formula & symmetry & system & functional & remark & result & expt. \\
\hline
rock-salt KBr & Fm-3m & - & PET-OMat-S+D3(BJ) (machine-learned potential) & - & volume 35.4 A^3/atom & volume = 35.69 Å³/atom (diffraction) \\
glassy silicon-arsenic-antimony-selenium (12 at.% Si, 17 at.% As, 27 at.% Sb and 44 at.% Se) & - & - & r2SCAN+rVV10 & a learned potential made the glass; its conductivities tend to be high & glass-limit thermal conductivity at 300 K from Cahill's formula 0.27 W/m-K; κ_min (Cahill-Pohl, high-T limit) 0.28 W/m-K; longitudinal sound velocity v_l 2.32 km s⁻¹; shear wave velocity 1.24 km s⁻¹ & - \\
NaCr4N4 & I4/m & double counting: fixed, bands: r2scan, kelvin: 600 & r2SCAN+DMFT at 600 K with a fixed double counting & - & proportion of states on the magnetic ions at the poorer edge of the DMFT band gap, defined as 0 if the gap is absent or set by a broad band 0.00 % & - \\
CdGeN2 & I-42d & Sb-for-Ge substitution, in equilibrium with the phases into which the crystal would decompose & r2SCAN with HSE06 band edges & further charges may be stable & defect formation energy of the 0 charge state for E_F at the valence band edge 1.92 eV & - \\
glassy germanium-arsenic-tellurium-selenium (14 at.% Ge, 23 at.% As, 51 at.% Te and 12 at.% Se) & - & - & r2SCAN+D3 & a learned potential made the glass & ΔE_f 0.051 eV per atom & - \\
rhombohedral Bi3Se4(0001) on top of 1:2 ordered perovskite Ba3MgNb2O9(0001) & - & - & r2SCAN+rVV10 with HSE06 band edges & this method failed a lab check: a barrier's change between two metals on one substrate & n-SBH 3.44 eV; p-SBH 0.82 eV & - \\
Zr4PS5 & C2/m & - & r²SCAN & - & ε_2^inter(0.5 eV) 7.4; ε_2^inter(0.75 eV) 4.9; ε_2^inter(1 eV) 11; ε_2^inter(1.25 eV) 8.6; ε_2^inter(1.5 eV) 11; ε_2^inter(2 eV) 9.1 & - \\
CuZn2F6 & Pnnm & - & r2SCAN+U & - & copper electric field gradient (V_zz) 28.0 ×10²¹ V/m²; quadrupole asymmetry parameter for copper 0.06; magnitude of the Cu quadrupole coupling constant 149 MHz; highest pure quadrupole resonance frequency of copper 74.6 MHz; zinc electric field gradient (V_zz) -1.18 ×10²¹ V/m²; quadrupole asymmetry parameter for zinc 0.42 & - \\